Computed values

When (O2)SnF5 in C2 is calculated with r²SCAN+rVV10 and HSE06, the C11 is 34.0 GPa, the C12 is 5.4 GPa, the C13 is 17.0 GPa, the C22 is 174 GPa, the C23 is 6.5 GPa and the C33 is 40.5 GPa.
When hexagonal SrPtGa in P6₃/mmc, No. 194 is calculated with HSE, the density of electronic states g(E) within roughly 0.2 eV on either side of the Fermi level is 0.489 states/eV per atom.
When p-type conduction in hexagonal KSr(CO₃)F in P6̄m2, No. 187 is calculated with HSE06 with spin–orbit coupling, the Seebeck coefficient S at T = 300 K and doping concentration 1e+18 cm⁻³ is 662 μV K⁻¹, the Seebeck coefficient S at T = 300 K and doping concentration 1e+19 cm⁻³ is 464 μV K⁻¹, the Seebeck coefficient S at T = 300 K and doping concentration 1e+20 cm⁻³ is 266 μV K⁻¹ and the Seebeck coefficient S at T = 300 K and doping concentration 1e+21 cm⁻³ is 79 μV K⁻¹.
When a (100) film of InSnBi (about 9 Å thick, with Tl for the outermost In) is calculated with r²SCAN, the density of electronic states g(E) within roughly 0.2 eV on either side of the Fermi level is 0.516 states/eV per atom.
We ran r²SCAN with spin–orbit coupling on MoFe3Pt4 in Pmma and found that its magnetocrystalline anisotropy coefficient is 1.02 MJ/m³, its MAE is 0.24 meV per magnetic atom, its anisotropy field is 2.6 T, its hardness parameter κ is 1.17, its theoretical maximum energy product is 186 kJ/m³ and its spin magnetisation is 0.97 T.
We ran r²SCAN on orthorhombic SrCa₂Se₃ in Immm, No. 71 and found that its unit-cell parameter a is 4.272 Å, its lattice parameter b is 6.070 Å, its c is 12.83 Å, its density is 4.039 g cm⁻³, its mean distance to the closest neighbouring atom is 2.982 Å and its Se–neighbour distance averaged over the 6 closest atoms is 3.028 Å.
When rhombohedral Rb₄Y₃PuO₈ in R3̄m, No. 166 is calculated with HSE, the calculated Eg is 2.06 eV.
We ran r²SCAN on TaIr2 in Cmmm and found that its CIELAB lightness is 80, its CIELAB a* is 0.00, its b* value is -1 and its C* is 1.
When Na3AlH6 in Fm-3m is calculated with r²SCAN (remark: has imaginary modes; without LO-TO splitting), the highest-frequency Γ mode without LO–TO splitting is 1733 1/cm. In the lab, Na3AlH6 (P21/c) shows a highest zone-centre phonon of 1556 cm⁻¹ (Raman).
When orthorhombic Si₃C (001) in Cmcm, No. 63 (8.3 Å slab) is calculated with r²SCAN, the surface energy is 1.67 J/m².
When tetragonal Fe₂Pt₉In in P4/mmm, No. 123 is calculated with r²SCAN, the iron electric field gradient (EFG) asymmetry parameter is 0.00, the zz component of the In electric-field-gradient tensor in its principal axis system is 1.87 ×10²¹ V/m², the indium electric field gradient (EFG) asymmetry parameter is 0.00, the abs(CQ) for In is 34.8 MHz and the In NQR frequency ν_NQR (highest line) is 5.80 MHz.
When trigonal AlVW in P3m1, No. 156 is calculated with LAK, the density of electronic states g(E) within roughly 0.2 eV on either side of the Fermi level is 0.308 states/eV per atom and the Fermi-surface average of vF is 4.599 10⁵ m/s.
We ran r²SCAN on triclinic Ta₆S in P1̄, No. 2 (600 K) and found that its frequency at which the normalised accumulated lattice thermal conductivity for 100 nm crystallites reaches 50% is 60 1/cm and its frequency at which the normalised accumulated lattice thermal conductivity for 100 nm crystallites reaches 90% is 158 1/cm.
When monoclinic Y₃LuB₄ in Cm, No. 8 ((001)-plane biaxial strain: -0.8%) is calculated with r²SCAN (remark: without LO-TO splitting), the highest-frequency Γ mode without LO–TO splitting is 965 1/cm.
When scheelite-type NaIO₄ is calculated with r²SCAN, the zz component of the Na electric-field-gradient tensor in its principal axis system is -0.025 ×10²¹ V/m², the sodium electric field gradient (EFG) asymmetry parameter is 0.00, the abs(CQ) for Na is 0.062 MHz, the Na NQR frequency ν_NQR (highest line) is 0.031 MHz, the zz component of the I electric-field-gradient tensor in its principal axis system is 1.54 ×10²¹ V/m² and the iodine electric field gradient (EFG) asymmetry parameter is 0.00.
We ran r²SCAN on monoclinic Ca₃(SeO₄)(TeO₃)₂ in P2₁, No. 4 and found that its C46 is -4.3 GPa.
We ran r²SCAN on FeCoGe4 in Cmmm and found that its 3d-projected electron count per Fe site in the occupied bands is 7.1, its centre of gravity of the occupied Fe 3d states with respect to the Fermi energy is -1.93 eV, its 3d-projected electron count per Co site in the occupied bands is 8.0, its centre of gravity of the occupied Co 3d states with respect to the Fermi energy is -2.37 eV, its 4s-projected electron count per Ge site in the occupied bands is 1.6 and its centre of gravity of the occupied Ge 4s states with respect to the Fermi energy is -8.43 eV.
When tetragonal Pa₃Hg in P4/mmm, No. 123 is calculated with r²SCAN, the imaginary part of the interband dielectric function at 0.5 eV is 147, the imaginary part of the interband dielectric function at 0.75 eV is 74, the imaginary part of the interband dielectric function at 1 eV is 62, the imaginary part of the interband dielectric function at 1.25 eV is 46, the imaginary part of the interband dielectric function at 1.5 eV is 38 and the imaginary part of the interband dielectric function at 2 eV is 32.
We ran PBEsol on HSE06 bands with spin–orbit coupling on electrons in the conduction band of cubic InAl₃Sb₄ in P4̄3m, No. 215 and found that its m*_DOS (all valleys, 300 K) is 0.31 m_e, its effective density of states (300 K) is 0.44 ×10¹⁹ per cm³, its model-predicted Seebeck coefficient α at a doping level of 1e18 cm⁻³ and T = 300 K is -320 μV K⁻¹, its modeled maximum power factor at 300 K is 18 μW/(cm K²), its optical dielectric constant is 11.1 and its static dielectric constant is 12.6.
When CrP in I41md is calculated with GGA-PBEsol, the density of electronic states g(E) within roughly 0.2 eV on either side of the Fermi level is 0.961 states/eV per atom and the Fermi-surface average of vF is 2.308 10⁵ m/s.
When rhombohedral BaV(BO₃)₂ in R3̄, No. 148 is calculated with r²SCAN+U shifted to the HSE06 gap, the photon energy at which the direct absorption coefficient reaches 1 μm⁻¹ is 2.93 eV, the calculated absorption threshold measured from the band-gap energy is 0.18 eV, the photon energy at which the direct absorption coefficient reaches 10 μm⁻¹ is 3.03 eV, the direct contribution to the absorption coefficient at 589 nm is 0.00 per μm and the maximum theoretical PV efficiency for a 0.5-micrometer-thick absorber (direct absorption only) is 4.3 %.
We ran r²SCAN+rVV10 on orthorhombic PaS₂I in Pmmn, No. 59 (600 K) and found that its lattice thermal conductivity along the a axis is 2.6 W/m·K, its κL along b is 2.0 W/m·K and its κL,c is 0.48 W/m·K.
We ran GGA-PBEsol on trigonal PdPtGe in P31m, No. 157 and found that its density of electronic states g(E) within roughly 0.4 eV on either side of the Fermi level is 0.229 states/eV per atom.
When rhombohedral CdGa₄As₄S in R3m, No. 160 is calculated with AMSET without the carriers' screening of phonons (r²SCAN's bands fitted to HSE06's, with spin-orbit coupling), the POP share of the total hole scattering rate at 600 K (pure crystal) is 90 %, the p-type power factor anisotropy at 600 K (AMSET, best-axis peak over worst-axis value at the same doping) is 4.8, the maximum p-type power factor along the best axis at 600 K from AMSET is 17.5 μW/(cm K²), the AMSET-predicted p-type electrical conductivity at a carrier density of 10¹⁹ cm⁻³ and T = 600 K is 67 S/cm and the AMSET carrier mobility at a p-type doping level of 10¹⁹ cm⁻³ and T = 600 K is 42 cm2/V·s.